PET-OMAD-S (machine-learned potential) predicts that TiCu2Pt (Fm-3m, no. 225) has a volume of 13.2 Å³ per atom.
optB88-vdW predicts that LuRu (Pm-3m, no. 221) has a volume of 18.3 Å³ per atom. Experimentally, it has a volume of 18.45 Å³/atom (diffraction).